Computed values

At the r2SCAN+rVV10 level, the (11-20) surface of Ru2Co (P-6m2) (5.3 Å film) (remark: doubtful: it includes the strain energy of another functional's geometry) shows a surface energy γ of 3.29 J/m2.
At the DFT-r2SCAN level, monoclinic Co3MnP4 (Pm, #6) shows an average partial charge on manganese by Bader partitioning of 0.61 e, an average partial charge on cobalt by Bader partitioning of 0.23 e and an average partial charge on phosphorus by Bader partitioning of -0.32 e.
At the r2SCAN+rVV10 level, orthorhombic Ge2La5Se2 (Cmce, #64) shows a Ge–Ge nearest-neighbor distance of 2.93 Å, a minimum lanthanum–selenium bond distance d_min of 3.05 Å and a minimum lanthanum–germanium bond distance d_min of 3.13 Å.
According to r2SCAN+rVV10, P4/mmm TiAl(110) on Cmcm Sr2Ta2O7(010) (remark: this method failed a lab check: work of separation) has an interfacial work of separation of 1.38 J/m2.
According to DFT-PBEsol, MoCu3Zn2 (P4/mmm) has a bulk modulus of 164 GPa.
At the r2SCAN+rVV10 level, CaSnSe2F (P4/nmm) shows a n(F 2p) per atom summed over filled states of 5.8 and an occupied F 2p band centre relative to E_F of -5.68 eV.
According to DFT-PBEsol, cubic GdRu2 (Fd-3m, #227) (at the lattice parameters of GdFe2) has a lowest optical phonon frequency at Γ (imaginary shown as negative) of 100.8 cm^-1.
According to DFT-r2SCAN, tetragonal HfSc2Zn5 (I4/mmm, #139) has a plasma energy of 2.86 eV, a Fermi velocity v_F (rms) of 3.53 ×10⁵ m/s, a resistivity–mean free path product (ρλ) of 24.1 ×10⁻¹⁶ Ω m², a minimum unscreened plasma frequency of 2.84 eV, a max. plasma freq. of 2.89 eV and a resistivity scaling figure of merit ρλ for the best axis of 22.7 ×10⁻¹⁶ Ω m².
At the r2SCAN + spin-orbit coupling level, electrons in LiScGeO4 (Pnma) shows a thermoelectric power (TEP) at 600 K with doping of 1e+18 per cubic centimetre of -530 μV K⁻¹, a thermoelectric power (TEP) at 600 K with doping of 1e+19 per cubic centimetre of -334 μV K⁻¹, a thermoelectric power (TEP) at 600 K with doping of 1e+20 per cubic centimetre of -155 μV K⁻¹ and a thermoelectric power (TEP) at 600 K with doping of 1e+21 per cubic centimetre of -66 μV K⁻¹.
According to DFT-r2SCAN, tetragonal Ti5VZn4 (P4/mmm, #123) (remark: With all its spins parallel, the crystal lies 65 meV per spin above this order in r2SCAN, which is far less than in the model. So its spins don't follow the model, and none of these values can be relied on) has an AFM–PM transition temperature T_N of 227 K, a MFA critical temperature T_c of 702 K, a bandwidth of the spin-wave dispersion of 312 meV and a maximum spin-wave velocity of 34 km/s.
At the DFT-PBEsol level, a neutral interstitial hydrogen atom in triclinic FeMgO5P (P1, #1) (simulation box of 32 atoms) (remark: doubtful: it relaxed to a cell whose proportions differ from the given one's by over 8%) shows a total magnetic moment per cell of 0.134 μ_B and a maximum site-projected spin moment of 3.449 μ_B.
According to DFT-r2SCAN, rhombohedral aluminum diboride (R-3m, #166) has a calculated density of 2.98 g cm⁻³, an E_compound − E_competing phases of 125 meV atom⁻¹, an atomization energy per atom of 5.26 eV/atom and a DOS at the Fermi level of 0.20 per eV per atom. Experimentally, AlB2 (P6/mmm) has a density of 3.2 g/cm³ (specific gravity).
According to DFT-r2SCAN, Sc6GaAs2 (P-62m) has a small-sphere absorption in water over the 400–700 nm range of 17 μm²/μm³ and a small-sphere absorption in water over the 700–1350 nm range of 5.0 μm²/μm³.
According to DFT-PBEsol, RhCo4 (I4/m) has a ΔH_f of 0.06 eV/atom.
At the DFT-r2SCAN level, hexagonal Mn3SiW2 (P6_3/mmc, #194) shows a calculated density of 12.23 g cm⁻³, an E_compound − E_competing phases of 49 meV atom⁻¹, an atomization energy per atom of 5.19 eV/atom and a DOS at the Fermi level of 0.45 per eV per atom.
According to DFT-r2SCAN, orthorhombic HfPd2Pt5 (Fmmm, #69) has a reflectance at 450 nm of 65 %, a reflectance at 550 nm of 67 %, a reflectance at 633 nm of 67 % and a reflectance at 650 nm of 68 %.
At the DFT-r2SCAN level, La2Pd3Zn4Sn (P-4m2) shows a reflectance at 450 nm of 50 %, a reflectance at 550 nm of 57 %, a reflectance at 633 nm of 59 % and a reflectance at 650 nm of 60 %.
According to r2SCAN with HSE06 band edges, a copper vacancy in orthorhombic CuMgP (Pnma, #62) (at the chemical potential limit most favorable to the defect) has a formation energy with the Fermi level at midgap of 0.12 eV.
According to DFT-HSE06, Zn2BeTe3 (Imm2) has a computed smallest valence-to-conduction band separation at the same k-point of 2.78 eV, a computed band-gap energy (incl. SOC) of 2.50 eV, a calculated density of 5.44 g cm⁻³ and an E_compound − E_competing phases of 15 meV atom⁻¹.
According to DFT-r2SCAN, tetragonal MgNTiZr2 (P4/mmm, #123) has a small-sphere absorption in water over the 400–700 nm range of 14 μm²/μm³ and a small-sphere absorption in water over the 700–1350 nm range of 5.5 μm²/μm³.
At the DFT-r2SCAN level, monoclinic CoIrKSe3 (P2_1/m, #11) shows a ΔH_f of -0.63 eV/atom.
According to GW (G0W0 from r2SCAN), orthorhombic barium metaniobate (C222_1, #20) has a computed band gap of 4.75 eV. When it is measured, the band gap is 3.77 eV (powder, diffuse reflectance).
At the DFT-r2SCAN level, Ca3PtIn3Si2 (P-62m) shows a bulk modulus of 69 GPa.
According to DFT-HSE06, a complex of an interstitial hydrogen atom and a substitutional magnesium impurity at the silicon site in beta-silicon nitride has a defect magnetic moment μ in the q = 0 state of 1 μ_B, a defect magnetic moment μ in the q = -1 state of 0 μ_B and a defect magnetic moment μ in the q = -3 state of 0 μ_B.
At the DFT-r2SCAN level, orthorhombic InSnY2 (Amm2, #38) shows a ρλ along the worst axis of 47.3 ×10⁻¹⁶ Ω m².
According to GW (G0W0 from HSE06), stannite Cu2HgSiTe4 (I-42m, #121) has a QP renormalization factor Z_VBM of 0.76 and a CBM quasiparticle weight Z of 0.79.
At the DFT-r2SCAN level, tetragonal Ga5LaPd (P4/mmm, #123) shows a volume of 19.9 Å³ per atom.
At the DFT-r2SCAN level, orthorhombic GaY2Zn2 (Cmmm, #65) shows a zz component of the Y electric-field-gradient tensor in its principal axis system of 3.18 ×10²¹ V/m², an asymmetry parameter η of the Y EFG tensor of 0.71, a zz component of the Zn electric-field-gradient tensor in its principal axis system of 5.18 ×10²¹ V/m², an asymmetry parameter η of the Zn EFG tensor of 0.80, a Zn quadrupolar coupling constant C_Q (absolute value) of 15.3 MHz and a max. NQR freq. (Zn) of 4.18 MHz.
At the DFT-r2SCAN level, ZnInAlO4 (Cmcm) shows an average phonon frequency of the Zn atoms of 180 cm^-1, an average phonon frequency of the In atoms of 176 cm^-1, an average phonon frequency of the Al atoms of 468 cm^-1 and an average phonon frequency of the O atoms of 465 cm^-1.
At the SOGGA level, MgBi2O6 (P-421m) shows a relative energy E_rel (reference: P42/mnm ordering) of 100.5 meV atom⁻¹.
According to DFT-r2SCAN, LaNi4Zn (P-6m2) has an average partial charge on lanthanum by Bader partitioning of 1.45 e, an average partial charge on nickel by Bader partitioning of -0.36 e and an average partial charge on zinc by Bader partitioning of -0.01 e.
According to r2SCAN+U, monoclinic Bi2CoO6Rh (P2_1/c, #14) has a normalized volume derivative of the magnetic moment, (V/M)(dM/dV) of 0.44 and a bulk modulus under hydrostatic loading of 115 GPa.